Calculated properties

With DFT-r2SCAN, we obtain for DyGa3Ru in No. 221 a volume per atom of 17.3 Å³/atom.
Calculations on C4H4As8 in No. 14 with SevenNet-l3i5+D3(BJ) (machine-learned potential) (remark: doubtful: it relaxed to a cell whose proportions differ from the given one's by over 8%) yield a volume per atom of 16.4 Å³/atom.
With DFT-r2SCAN, we obtain for Ga2InLa8 in No. 71 a volume per atom of 31.3 Å³/atom.
With r2SCAN+rVV10, we obtain for C12H15Cl2CoN4O in No. 2 a volume per atom of 10.0 Å³/atom.
Calculations on RhSn2 in I4/mcm with DFT-PBEsol yield a volume per atom of 19.4 Å³/atom. In experiments on it, the volume is 19.25 Å³/atom (diffraction).
With MACE-MPA-0 (machine-learned potential), we obtain for Ni3WZn2 in No. 123 a volume per atom of 12.5 Å³/atom.
With DFT-r2SCAN, we obtain for Ba2F11Ga2K in No. 139 a volume per atom of 16.4 Å³/atom.
With DFT-r2SCAN, we obtain for Mg3Pd in P63/mmc a volume per atom of 19.4 Å³/atom. In the lab, Mg3Pd (P63cm) shows a volume of 19.39 Å³/atom (293 K, diffraction).